Simulation summary

Compound	Symmetry	Case	Functional	ΔH<sub>f</sub> [eV atom⁻¹]	experiment
orthorhombic thallium(I) iodide	-	-	revPBE	-0.92	formation enthalpy -123.8 kJ/mol (298 K)
Na3BaSrN	R3m	-	r2SCAN	-0.31	-
intermetallic Sc<sub>3</sub>Re<sub>2</sub>Ga<sub>3</sub>	P6<sub>3</sub>/mcm, no. 193	-	PBE	-0.41	-
CoB2	Pnma	-	r2SCAN	0.07	-
zirconium molybdenum oxide (Zr<sub>2</sub>MoO<sub>6</sub>)	P-1, no. 2	-	r2SCAN+rVV10	-3.11	-
Mo<sub>2</sub>CCl<sub>2</sub>	R-3m, no. 166	-	optB86b-vdW	-0.57	-
silver bismuth oxide (Ag<sub>6</sub>BiO<sub>8</sub>)	Fm-3m, no. 225	-	r2SCAN	-0.32	-
scheelite-type lead(II) molybdate	-	-	PBEsol	-1.89	formation enthalpy -1051.9 kJ/mol (wulfenite, 298.15 K)
Fe<sub>2</sub>OCl<sub>4</sub>	Cmc2<sub>1</sub>, no. 36	-	r2SCAN+U+rVV10	-1.13	-
barium gallium silicide (BaGa<sub>2</sub>Si<sub>2</sub>)	I4/mmm, no. 139	-	PBE	-0.26	-
(H<sub>3</sub>O)PbI<sub>3</sub>	R-3, no. 148	-	r2SCAN	-0.70	-
sodium vanadium oxide (NaV<sub>2</sub>O<sub>4</sub>)	Cmcm, no. 63	NM calculation	r2SCAN	-2.42	-
yttrium zirconium carbide (Y<sub>2</sub>Zr<sub>3</sub>C<sub>4</sub>)	R-3m, no. 166	-	r2SCAN	-0.78	-
lithium gallium vanadium nitride (LiGa<sub>2</sub>VN<sub>4</sub>)	I-42m, no. 121	-	PBEsol	-0.68	-
SbONCl8	C2	-	r2SCAN+D4	-0.47	-
FO₄RbS	P-1	-	r2SCAN+rVV10	-1.47	-
KBeB3N4	Pmma	-	r2SCAN	-1.24	-
LuYF6	Fm-3m	-	r2SCAN	-4.34	-
scandium palladium arsenide (ScPdAs)	P6<sub>3</sub>mc, no. 186	-	r2SCAN+rVV10	-1.15	-
intermetallic Au<sub>3</sub>Zn	Cmce, no. 64	-	r2SCAN+rVV10	-0.15	-
B2 CoAl	Pm-3m	-	r2SCAN	-0.55	formation enthalpy -26.4 kcal/mol (CsCl type)
nickel phosphide (NiP<sub>4</sub>)	Pc, no. 7	-	r2SCAN	-0.18	-
Ac2Ru	I4/mcm	-	PBE	-0.03	-
manganese palladium fluoride (Mn<sub>2</sub>PdF<sub>6</sub>)	P-31m, no. 162	-	r2SCAN+U	-2.42	-
lead bromofluoride	R-3m, no. 166	-	r2SCAN+rVV10	-1.77	-
LiAl<sub>2</sub>Se<sub>3</sub>I	Cm, no. 8	-	r2SCAN+rVV10	-1.08	-
SrBeAsF	P4/nmm, no. 129	-	r2SCAN	-2.09	-
intermetallic Th<sub>3</sub>ScPb<sub>3</sub>Bi	R3m, no. 160	-	r2SCAN	-0.54	-
defect chalcopyrite HgAl<sub>2</sub>Te<sub>4</sub>	-	-	r2SCAN+rVV10	-0.46	-
TaSiSb	P4/nmm, no. 129	-	rev-vdW-DF2	-0.29	-
hafnium tantalum nitride (HfTaN<sub>2</sub>)	P6<sub>3</sub>/mmc, no. 194	-	r2SCAN	-1.47	-
calcium disilicide	I4<sub>1</sub>/amd, no. 141	-	r2SCAN+rVV10	-0.43	CaSi2 (6-layer polytype, R-3m): formation enthalpy -113.4 kJ/mol, or -0.3918 eV/atom (powder, 298 K, Knudsen effusion mass spectrometry and microbalance)